Computed values

Task: estimate the r²SCAN result for Mg3In4Al3SnSbN12 (space group P1).
Answer: atomic volume 13.3 Å³ per atom

Task: estimate the r2SCAN+rVV10 result for Ir(111) on a Se(10-10) substrate (remark: this method failed a lab check: work of separation).
Answer: work of separation 2.46 J m-2

Task: estimate the HSE06 result for Ca2Mg2As2O (space group I4/mmm).
Answer: electronic part of the relative permittivity (ε_el) 7.35, refraction index 2.71, birefringence δ 0.046, normal-incidence reflectivity from ε_∞ 0.213 and electronic contribution to the polarizability 21.5 Å³ per formula unit

Q: What does RPBE give for spinel Yb2CdS4?
A: The atomic volume is 26.1 Å³ per atom.
Measurements on Yb2CdS4 (Fd-3m) find a volume of 24.24 Å³/atom (diffraction).

Q: What does Boltzmann equation in r2SCAN give for orthorhombic yttrium chromite?
A: The coherence fraction κ_C/(κ_P + κ_C) at 300 K from r2SCAN BTE calculations is 3.93 % and the mode-averaged phonon linewidth normalized by frequency at 300 K with the r2SCAN meta-GGA is 1.4 %.

Task: estimate the r2SCAN+U shifted to the HSE06 gap result for CsFe(SO4)2 (space group P-3m1).
Answer: long-wavelength index of refraction 1.66, electronic part of the relative permittivity (ε_el) 2.75, 589 nm refractive index 1.71, birefringence in the long-wavelength limit 0.003, optical birefringence at 589 nm 0.008 and Abbe value 15

Q: What does r2SCAN+rVV10 with HSE06 band edges give for Pm-3m SrZrO3(110) on Ibam SiS2(010)?
A: The valence band offset E_v(SrZrO3) − E_v(SiS2) is 0.19 eV and the conduction band offset E_c(SrZrO3) − E_c(SiS2) is 1.16 eV.

Task: estimate the r²SCAN result for Sc6Ge2Te3S (space group C2/m).
Answer: DOS at E_F with SOC 0.38 per eV per atom

Q: What does r²SCAN give for RbK2ZnF6 (space group P21/c)?
A: The Zn–F nearest-neighbor distance is 1.88 Å, the K–F nearest-neighbor distance is 2.62 Å and the Rb–F nearest-neighbor distance is 2.66 Å.

Q: What does r²SCAN give for Y2Mg3Au2 (space group C2/m)?
A: The electron population outside the atomic regions per formula unit is 0.20.

Q: What does r2SCAN+rVV10 give for InTe(110) on a MoGe2(001) substrate?
A: The work of separation is 1.78 J m-2, the minimum atom–atom distance between film and substrate is 2.73 Å and the contact potential difference (CPD) is 0.10 eV.

Task: estimate the r²SCAN result for Lu3RuO7 (space group Amm2).
Answer: E_f -3.00 eV per atom

Q: What does r²SCAN give for the (110) surface of NiHf2N2 (space group I4/mmm) (remark: on (110), next to Hf)?
A: The energy barrier for dissociating gaseous H2 on the surface (r²SCAN) is 0.021 eV, the H2 dissociation barrier relative to the adsorbed molecule at the r2SCAN level is 0.23 eV and the E_TS(H2 dissociation, r²SCAN) is 0.02 eV.

Task: estimate the HSE06 result for InTeI (space group P21/c).
Answer: calculated smallest direct band-gap energy E_g,dir 2.41 eV

Q: What does HSE06 give for the Mg_Li defect in NaLi2CuBr4 (space group I-42m) (remark: further charges may be stable)?
A: The transition level ε(+/-) measured from the VBM is 3.25 eV and the transition level ε(+/-) measured down from the CBM is 0.78 eV.

Task: estimate the r²SCAN result for Al8SbAs7 (space group F-43m).
Answer: largest thickness-shear coupling k² 0.1 %, maximum e_31,f 0.09 C m⁻² and highest figure of merit for piezoelectric energy harvesting 0.1 GPa

Task: estimate the G0W0 from r2SCAN result for ScMo (space group P4/nmm).
Answer: G0W0 quasiparticle lifetime of electrons 2 eV above the Fermi level 5.5 fs, G0W0 electron inelastic scattering length at 2 eV 1.5 nm, G0W0 electron inelastic scattering length at 5 eV 0.4 nm, G0W0 hole lifetime at 2 eV 3.9 fs and inelastic mean free path (IMFP) of 2 eV holes from G₀W₀ 0.9 nm

Task: estimate the r2SCAN+rVV10 result for Cs3ScSe3 (space group C2/m).
Answer: valence-band separation E_v1 − E_v2 0.04 eV

Q: What does r²SCAN give for TiVMn (space group Imma)?
A: The Curie point temperature is 1070 K and the mean-field ordering temperature is 1610 K.

Task: estimate the SevenNet-0 (machine-learned potential) result for Fe7Mn (space group Im-3m).
Answer: atomic volume 11.2 Å³ per atom

Task: estimate the r²SCAN result for Ba3Zn3In8 (space group Immm).
Answer: spectral extent of optical hyperbolicity 0.00 eV and interband ε_2 averaged over 800–2500 nm 50

Task: estimate the r2SCAN+rVV10 result for CsScSnI6 (space group P312).
Answer: number of 5p electrons per cesium atom in filled states 6.0, barycentre of the filled part of the Cs 5p band referenced to the valence band edge E_v -7.91 eV, number of 3d electrons per scandium atom in filled states 1.6, number of 5s electrons per tin atom in filled states 2.0, barycentre of the filled part of the Sn 5s band referenced to the valence band edge E_v -5.08 eV and number of 5p electrons per tin atom in filled states 1.7

Q: What does HSE06 with spin–orbit coupling give for electron carriers in CdZnTeSe (space group I212121)?
A: The maximum S²σ/τ at 300 K is 1.4 ×10¹⁰ W/(m K² s), the maximum S²σ/τ at 600 K is 3.7 ×10¹⁰ W/(m K² s) and the maximum S²σ/τ at 900 K is 6.7 ×10¹⁰ W/(m K² s).

Task: estimate the r2SCAN+rVV10 result for P-copper(I) tetrathiomolybdate (at 600 K).
Answer: phononic part of the thermal conductivity 3.4 W m⁻¹ K⁻¹, lattice thermal conductivity without isotope scattering 3.4 W m⁻¹ K⁻¹, phonon thermal conductivity for a grain size of 100 nm 2.7 W m⁻¹ K⁻¹, lattice component of thermal diffusivity 1.8 mm²/s, volumetric heat capacity at constant volume 1.89 MJ/(m³ K) and anharmonic linewidth/frequency (heat-capacity-weighted, %) 3.4

Q: What does HSE06 give for PdHf2O6 (space group Pnma)?
A: The E_f is -2.48 eV per atom.

Task: estimate the r2SCAN+rVV10 result for Sr2AlTe4 (space group P21/m).
Answer: average Bader volume per Sr atom 20.5 Å³, average Bader volume per Al atom 8.0 Å³ and average Bader volume per Te atom 46.0 Å³

Task: estimate the HSE06 with spin–orbit coupling result for electrons in CaMg2Sb2 (space group P-3m1).
Answer: maximum S²σ/τ at 300 K 14 ×10¹⁰ W/(m K² s), maximum S²σ/τ at 600 K 41 ×10¹⁰ W/(m K² s) and maximum S²σ/τ at 900 K 69 ×10¹⁰ W/(m K² s)

Task: estimate the r²SCAN result for SrSi7P10 (space group P1).
Answer: convex hull distance ΔE_hull 0.0 meV/atom, E_coh 4.13 eV per atom and density ρ 2.69 g/cm3

Task: estimate the r²SCAN result for YbRhSn (space group P-62m).
Answer: elastic modulus c11 143 GPa, elastic modulus c12 91.2 GPa, elastic modulus c13 85.7 GPa, elastic modulus c33 114 GPa and elastic modulus c44 50.5 GPa

Q: What does PET-OMAD-S (machine-learned potential) give for La4O4TeS (space group Cmmm)?
A: The G_VRH is 31.40 GPa, the E_VRH is 80.79 GPa, the largest normal-mode wavenumber at the simulation cell's Brillouin-zone center is 516.9 cm-1, the enthalpy of mixing ΔH_mix from the I4/mmm end members La2O2Te and La2O2S is 9.703 meV/atom, the ν (Hill average) is 0.286 and the longitudinal wave velocity of the polycrystalline aggregate is 4.060 km s⁻¹.

Task: estimate the M11 result for YCu2BiO2Se2 (space group Cmm2) (Cmm2 order).
Answer: calculated bandgap 6.98 eV

Task: estimate the r²SCAN result for the Nb_Hf defect in amorphous Hf33.33O66.67 (mean over sites) (remark: the same calculation in HSE06 failed its lab check; a learned potential made the glass).
Answer: transition level ε(+/0) measured from the VBM 3.06 eV and transition level ε(0/-) measured from the VBM 3.74 eV